Cs2LaF6 [P-62m] / HSE06 / magnitude of the largest F magnetic moment within atomic spheres 0.22 μB
Ba3SrYb2Re2O12 [Cm] / HSE06 / magnitude of the largest Yb magnetic moment within atomic spheres 0.97 μB / magnitude of the largest Re magnetic moment within atomic spheres 0.91 μB
Fr2KMoF6 (francium potassium molybdenum fluoride) [Fm-3m] / HSE06 / magnitude of the largest Mo magnetic moment within atomic spheres 1.75 μB
AgTi2Se4 (silver titanium selenide) [P2/m] / HSE06 / magnitude of the largest Ti magnetic moment within atomic spheres 0.53 μB
langbeinite K2Ni2(SO4)3 / HSE06 / magnitude of the largest Ni magnetic moment within atomic spheres 1.76 μB [experiment: ordered moment = 2.44 μB (cubic langbeinite, single crystal, for Ni, 0.7 K, pulsed-field magnetization up to 60 T)]
lithium chromate(V) (Li3CrO4) [Pc] / HSE06 / magnitude of the largest Cr magnetic moment within atomic spheres 0.79 μB
CaTaNb2O8 (calcium tantalum niobium oxide) [Cmmm] / HSE06 / magnitude of the largest Nb magnetic moment within atomic spheres 0.23 μB
Bi2FeTiO6 [C2/c] / HSE06 / magnitude of the largest Fe magnetic moment within atomic spheres 3.46 μB